[r2SCAN+rVV10] CaCoSi (space group P4/nmm): calculated band gap = 0.00 eV
[DFT-HSE06] Ba3Zn2S5 (space group P21/m): calculated band gap = 2.89 eV
[DFT (LDA)] Cs2GeCl6 (space group Fm-3m): calculated band gap = 1.86 eV
[DFT-PBEsol] Sr3HfTiO7 (space group I4mm), uniaxially strained by +0.75% along [001]: calculated band gap = 1.85 eV
[DFT-HSE06] wurtz-stannite Cu2MgSiS4: calculated band gap = 3.07 eV [experiment: band gap = 3.2 eV (powder, UV/Vis/NIR diffuse reflectance)]
[DFT-HSE06] Cs2ZrAs2O6 (space group P-3m1): calculated band gap = 4.38 eV
[DFT-HSE06] ThCl2F2 (space group I41/amd): calculated band gap = 5.75 eV
[DFT-r2SCAN] LiBaGe2 (space group Pnma): calculated band gap = 0.00 eV
[SCAN] quartz (silica) (space group P3_121): calculated band gap = 6.46 eV [experiment: band gap = 8.9 eV (α-quartz)]
[DFT-HSE06] thallium bismuth sulfide (TlBiS2) (space group R-3m): calculated band gap = 0.83 eV [experiment: band gap = 0.4 eV]
[DFT-HSE06] LaSnSbO6 (space group P6_322): calculated band gap = 4.92 eV
[DFT-PBEsol] PbVO3 (space group P4mm), (001)-layered antiferromagnetic order: calculated band gap = 0.00 eV
[DFT (LDA)] In2BPAs2 (space group I-4m2): calculated band gap = 0.00 eV
[DFT-HSE06] CsGaS2-mC16 (space group C2/c): calculated band gap = 4.41 eV
[DFT-r2SCAN] delta′-NbN (space group P63/mmc), at 8 GPa: calculated band gap = 0.00 eV [experiment: NbN (δ, cubic, Fm-3m) at ambient pressure: band gap = 0 eV (a metal, no gap)]
[GW (G0W0@PBEsol)] B1 barium sulfide: calculated band gap = 3.40 eV [experiment: band gap = 3.81 eV (an indirect gap, at an unstated temperature)]
[an optimally tuned hybrid with spin-orbit coupling] CsInSCl2 (space group Pnma): calculated band gap = 5.10 eV
[DFT-HSE06] CaThN2 (space group R-3m): calculated band gap = 2.23 eV
[r2SCAN+rVV10] KBaBi (space group P6_3/mmc): calculated band gap = 0.37 eV
[DFT-HSE06] Ca2YF7 (space group Immm): calculated band gap = 8.52 eV
[DFT-HSE06] Ag3NbS4 (space group I-42m): calculated band gap = 1.84 eV
[DFT-HSE06] PdRuAs2S2 (space group P2_1): calculated band gap = 0.85 eV
[r2SCAN+rVV10] D022-ScAl3 (space group I4/mmm): calculated band gap = 0.00 eV
[rev-vdW-DF2] rubidium triiodide (RbI3) (space group Cmcm): calculated band gap = 1.16 eV